DFT results

According to PBEsol+DMFT, RhCo2Ni2Al5 in P4/mmm, tetragonal has an electronic heat capacity coefficient γ of 21.34 mJ/(mol K²). According to PBEsol+DMFT, TaTiC in Cm, monoclinic (in the unit cell of TaVC) has an electronic heat capacity coefficient γ of 4.734 mJ/(mol K²). At the PBEsol+DMFT level, TiAlTa2C4 in P2/m, monoclinic shows an electronic heat capacity coefficient γ of 4.032 mJ/(mol K²). According to PBEsol+DMFT, SrMn2N3 in Cmcm, orthorhombic has an electronic heat capacity coefficient γ of 13.950 mJ/(mol K²). At the PBEsol+DMFT level, GdCo2Ge2 in I4/mmm, tetragonal (remark: not the ground state) shows an electronic heat capacity coefficient γ of 9.520 mJ/(mol K²). According to PBEsol+DMFT, ZrMoCN in P31m, trigonal has an electronic heat capacity coefficient γ of 5.340 mJ/(mol K²). According to PBEsol+DMFT, Mn2B2Sn in Cmmm, orthorhombic has an electronic heat capacity coefficient γ of 18.190 mJ/(mol K²). At the PBEsol+DMFT level, LaFe2Ge2 in I4/mmm (-0.8% uniaxial strain along [100]) shows an electronic heat capacity coefficient γ of 11.750 mJ/(mol K²). Measurements on unstrained LaFe2Ge2 (I4/mmm) find a Sommerfeld coefficient of 36 mJ/(mol K²) (from the heat capacity). At the PBEsol+DMFT level, Ru3Ir2NiAl2 in P4/mmm, tetragonal shows an electronic heat capacity coefficient γ of 14.096 mJ/(mol K²). According to PBEsol+DMFT, Ti6AlInO2 in Amm2 has an electronic heat capacity coefficient γ of 17.54 mJ/(mol K²). At the PBEsol+DMFT level, ScNi2Pt2Au in Imm2 shows an electronic heat capacity coefficient γ of 17.964 mJ/(mol K²). At the PBEsol+DMFT level, Pt4CoAl5 in P4/mmm, tetragonal ([001], [100] shear strain component = +1.5%) shows an electronic heat capacity coefficient γ of 13.54 mJ/(mol K²).